Simulation summary

* La3MoC3 [Cmcm]: r2SCAN (remark: metallic, and in good metals electrons carry most of the heat) bulk over shear modulus 2.14, longitudinal sound speed 4.79 km/s, transverse sound speed 2.57 km/s, mean sound speed 2.87 km/s, Debye temperature 314 K, minimum lattice thermal conductivity 0.75 W/(m K)
* AlAs, migration of the N interstitial, neutral charge state, unpaired electrons: 1: RPA+ on r2SCAN's orbitals (remark: The program warned of lost_moment) migration barrier (in all three dimensions) 1.71 eV
* Cs3Cu2I5 [Pnma]: r2SCAN-L volume 43.2 Å³/atom [observed: volume 42.61 Å³/atom (diffraction)]
* Ba2GdCmO6 [Fm-3m]: r2SCAN volume 16.8 Å³/atom
* BaSiO3(001) covered by Ta(110): r2SCAN+rVV10 shortest distance across 2.09 Å, interface dipole 3.74 eV
* Cd5HgS2Se4 [P1]: PBEsol hole mass (harmonic mean over directions) 0.113 m_e, energy of mixing from Cd3SSe2 and Hg3SSe2 in the Cc structure 4.070 meV/atom
* WMo3Se4S4 [P3m1], conduction electrons: HSE06+SOC Seebeck coefficient at 900 K (doping 1e+18 per cm³) -470 μV/K, Seebeck coefficient at 900 K (doping 1e+19 per cm³) -365 μV/K, Seebeck coefficient at 900 K (doping 1e+20 per cm³) -175 μV/K, Seebeck coefficient at 900 K (doping 1e+21 per cm³) -76 μV/K
* KAsF6 [R-3], conduction electrons: r2SCAN+SOC Seebeck coefficient at 300 K (doping 1e+18 per cm³) -480 μV/K, Seebeck coefficient at 300 K (doping 1e+19 per cm³) -284 μV/K, Seebeck coefficient at 300 K (doping 1e+20 per cm³) -114 μV/K, Seebeck coefficient at 300 K (doping 1e+21 per cm³) -28 μV/K